DFT results

crystal	symmetry	system	method	remark	result	experiment
RhLa5S4	No. 139	-	r2SCAN+rVV10	metallic, and in good metals electrons carry most of the heat	bulk over shear modulus 2.10; longitudinal sound speed 4.73 km/s; transverse sound speed 2.55 km/s; mean sound speed 2.85 km/s; Debye temperature 289 K; minimum lattice thermal conductivity 0.63 W/(m K)	-
Ca2BN2	No. 139	-	DFT-r2SCAN	-	interband ε2 (0.5 eV) 0.00; interband ε2 (0.75 eV) 1.7; interband ε2 (1 eV) 4.5; interband ε2 (1.25 eV) 13; interband ε2 (1.5 eV) 7.5; interband ε2 (2 eV) 3.4	-
La5IrIn2	Pbam	-	DFT-r2SCAN	-	wavelength (dip in reflectance) 400 nm; reflectance (dip in reflectance) 39 %	-
MnCuKTe3	No. 11	-	r2SCAN+rVV10	-	site moments (Cu) -0.04 μB; site moments (Mn) 3.79 μB	-
Ni4La2GeSi3	No. 115	-	DFT-r2SCAN	-	states at the Fermi level per eV per atom of its element (La 5d) 0.76; states at the Fermi level per eV per atom of its element (La 4f) 0.083; states at the Fermi level per eV per atom of its element (Ni 3d) 0.62; states at the Fermi level per eV per atom of its element (Ge 4s) 0.025; states at the Fermi level per eV per atom of its element (Ge 4p) 0.28; states at the Fermi level per eV per atom of its element (Si 3p) 0.47	-
Ni2Gd	No. 227	-	DFT-r2SCAN	-	volume 15.2 Å³/atom	-
PaLaSr2N4	No. 10	-	DFT-r2SCAN	-	electron mass (at 2° from the normal to the bc plane) 0.46 m_e; electron mass (along b) 0.58 m_e; electron mass (at 2° from c) 0.62 m_e	-
NiSeO3	No. 62	under biaxial strain of -3% in the (001) plane	DFT-PBEsol	not the ground state	largest spin moment on one atom 1.571 μB; energy relative to the unstrained cell 11.31 meV/atom; mean in-plane stress, positive in tension -5.956 GPa	unstrained NiSeO3 (Pnma): ordered moment = 2.11 μB (for Ni, 2.3 K, neutron powder diffraction)
RbLiPaBr6	P-31c	-	r2SCAN+rVV10 shifted to the HSE06 gap	-	onset of direct absorption at 1 per μm 4.73 eV; calculated onset above band gap 1.35 eV; onset of direct absorption at 10 per μm 5.87 eV; direct absorption at 589 nm 0.00 per μm; efficiency of an ideal solar cell 0.5 μm thick by direct absorption 0.1 %	-
GeO2	No. 9	-	DFT-r2SCAN	-	static dielectric constant 5.0	GeO2 (P42/mnm): static permittivity = 14.5 (single crystal, in the basal plane, infrared reflectance)
C13H9ClN4OS	No. 2	-	r2SCAN+rVV10	-	mean electron effective mass 6.00 m_e	-
Ta3HfSi2	No. 42	-	DFT-r2SCAN	-	bulk modulus 206 GPa	-